Formula; Space group; Case; Theory; Remark; Result; measured
orthorhombic Ag3Ga8Tb3; Immm; -; DFT (r2SCAN); -; "imaginary part of the dielectric constant due to interband transitions at 0.5 eV 51; imaginary part of the dielectric constant due to interband transitions at 0.75 eV 40; imaginary part of the dielectric constant due to interband transitions at 1 eV 36; imaginary part of the dielectric constant due to interband transitions at 1.25 eV 36; imaginary part of the dielectric constant due to interband transitions at 1.5 eV 33; imaginary part of the dielectric constant due to interband transitions at 2 eV 33"; -
cubic Cu2O; Pn-3m; (111) facet; DFT (r2SCAN); -; E_vac − E_VBM 5.0 eV; surface ionisation energy = 5.54 eV (cuprite, simple cubic, (111) face, 300 K, photoemission with 6 eV laser light)
cubic Ge13Ir4Tb3; Pm-3n; -; DFT (r2SCAN); -; "average Bader volume per Tb atom 16.1 Å^3; average Bader volume per Ir atom 20.6 Å^3; average Bader volume per Ge atom 17.9 Å^3"; -
ScRhAu2; P4/mmm; -; PET-MAD-S 1.6 (machine-learned potential); -; "elastic constant C44 78.56 GPa; VRH Poisson's ratio 0.340; vL (polycrystal) 3.884 km/s; polycrystalline transverse sound velocity 1.912 km/s; Debye temperature from elastic constants 250.3 K"; -
sphalerite TeZn; -; Ni_Zn, in the growth that favours it most; r2SCAN+rVV10 with HSE06 band edges; -; formation energy with the Fermi level at midgap 0.64 eV; -
1T-ZrSe2; P-3m1; -; GW (G₀W₀@r2SCAN); -; calculated Eg 1.2 eV; band gap = 1.12 eV (single crystal, optical absorption)
orthorhombic Ir2NbSb2Sc; Pmn21; -; DFT (r2SCAN); -; ε(0) 23; -
orthorhombic Ca3GeSe4; Pmm2; -; r2SCAN+rVV10; -; "hydrostatic pressure coefficient of the energy gap -37.0 meV/GPa; calculated volume deformation potential of the band gap aV 1.91 eV; calculated direct-gap volume deformation potential aV 1.88 eV; bulk modulus of elasticity 51.7 GPa"; -
SrCuScS3; Cmcm; -; DFT (r2SCAN); -; "E_hull 0.0 meV per atom; cohesive energy Ec 4.96 eV per atom; calculated density 4.03 g cm⁻³"; -
tetragonal FeGa3; P42/mnm; +2.25% shear strain between [100] and [001]; DFT (r2SCAN); doubtful; harmonic average of the effective mass of holes over crystal directions 1.586 m₀; -
layered LiO2Ti; -; -; r2SCAN, for the best-conducting or the mean polarisation; -; ħω_p of the lowest plasmon (most conductive polarisation or polarisation average) 2.10 eV; -
trigonal CdO6PtU; P-31c; -; DFT (r2SCAN); -; "EFG Vzz (Cd) -1.76 ×10²¹ V/m²; electric field gradient asymmetry η at the cadmium nucleus 0.00; EFG Vzz (U) 31.5 ×10²¹ V/m²; electric field gradient asymmetry η at the uranium nucleus 0.00; EFG Vzz (O) 11.2 ×10²¹ V/m²; electric field gradient asymmetry η at the oxygen nucleus 0.50"; -
orthorhombic KNiPaS3; Cmcm; -; DFT (r2SCAN); -; "hole effective mass along [100] 1.1 m₀; effective hole mass along the crystallographic c axis 14 m₀"; -
tetragonal Ga3V5; I4/mcm; -; DFT (r2SCAN); -; "Néel temperature 612 K; mean-field critical temperature 983 K; Weiss constant θ -1450 K"; -
monoclinic Cu2HfSe3; P21/m; -; DFT (r2SCAN); -; average Se nearest-neighbor distance 2.391 Å; -
monoclinic Co3O13P3Sr; P21/m; -; r2SCAN+U; -; "G 41.8 GPa; elastic modulus 109 GPa; Poisson's ratio σ 0.31; calculated density 3.96 g cm⁻³; bulk modulus of elasticity 88.0 GPa; elastic anisotropy index Aᵁ 0.69"; -